Simulation summary

Q: What does HSEsol give for BeZnSnGeP4 (space group Ama2)?
A: The computed bandgap energy is 0.6 eV.

Task: estimate the HSEsol result for triclinic Cu2TlAlSeS3 (space group P1).
Answer: computed bandgap energy 1.2 eV

Task: estimate the HSEsol result for the (11-20) surface of In2AlNAs2 (space group P3m1) (5.9 Å film).
Answer: computed bandgap energy 1.1 eV

Q: What does HSE06 hybrid DFT give for Pb8MnSi6O21 (space group R-3c)?
A: The computed bandgap energy is 3.8 eV.

Task: estimate the HSE06 hybrid DFT result for rhombohedral Ac2SF4 (space group R-3m).
Answer: computed bandgap energy 5.3 eV

Task: estimate the HSE06 hybrid DFT result for a film, in (110) orientation, of BeSnSb2 (~11 Å thick, indexed on the ordered crystal's axes).
Answer: computed bandgap energy 0.3 eV

In the lab, LaVO4 (monoclinic monazite, P21/c) shows a band gap of 3.4 eV (powder, 300 K, diffuse reflectance).
Q: What does HSE06 hybrid DFT give for zircon-type LaVO4?
A: The computed bandgap energy is 4.6 eV.

Task: estimate the DFT (PBEsol) result for ScTi3Co8 (space group R3m).
Answer: computed bandgap energy 0.0 eV

Q: What does HSE06 hybrid DFT give for K3Na2NpO6 (space group C2/m)?
A: The computed bandgap energy is 3.3 eV.

Q: What does HSE06 hybrid DFT give for monoclinic KRaSiO3(OH) (space group P21)?
A: The computed bandgap energy is 5.4 eV.

Task: estimate the HSE06 hybrid DFT result for monoclinic LaAuO3 (space group P21/m).
Answer: computed bandgap energy 3.3 eV

Experimentally, CaF2 (Fm-3m) has a band gap of 12.0 eV (298 K).
Q: What does HSE06 hybrid DFT give for orthorhombic CaF2 (space group Pnma)?
A: The computed bandgap energy is 10.1 eV.

Q: What does r2SCAN meta-GGA give for orthorhombic SrAuScSe3 (space group Cmcm)?
A: The computed bandgap energy is 1.2 eV.

Q: What does DFT (PBEsol) give for rhombohedral Sc2FeVO6 (space group R3) (biaxially strained by -2.4% in the (0001) plane, cell otherwise fixed) (remark: doubtful)?
A: The computed bandgap energy is 0.0 eV.

Task: estimate the r2SCAN meta-GGA result for Zr3C (space group R-3c).
Answer: computed bandgap energy 0.0 eV

Q: What does HSE06 hybrid DFT give for triclinic La2MnCrO6 (space group P-1)?
A: The computed bandgap energy is 2.6 eV.

Task: estimate the HSE06 hybrid DFT result for Cu2MnSiSe4 (space group Pmn21).
Answer: computed bandgap energy 2.1 eV

Q: What does HSE06 hybrid DFT give for trigonal Cu2FeScO4 (space group P-3m1)?
A: The computed bandgap energy is 2.0 eV.

Task: estimate the HSE06 hybrid DFT result for monoclinic Rb3Au3Cl8 (space group C2/c).
Answer: computed bandgap energy 1.0 eV

Q: What does DFT (PBEsol) give for cubic Mn3B7O13Br (magnetic moments in a 120° arrangement)?
A: The computed bandgap energy is 1.5 eV.

Experiment gives AlN (wurtzite, P63mc) a band gap of 6.0 eV (300 K).
Task: estimate the HSE06+D3 result for AlN (space group Fm-3m).
Answer: computed bandgap energy 6.4 eV

Measurements on BaAg2GeS4 (I-42m) find a band gap of 2.12 eV (tetragonal).
Task: estimate the HSE06 hybrid DFT result for tetragonal BaAg2GeS4 (space group I-42m).
Answer: computed bandgap energy 1.6 eV

Task: estimate the HSE06 hybrid DFT result for tetragonal MgGa2S4 (space group I-42m).
Answer: computed bandgap energy 3.2 eV

Task: estimate the r2SCAN meta-GGA result for tetragonal Ti2Co5AlB2 (space group P4/mbm).
Answer: computed bandgap energy 0.0 eV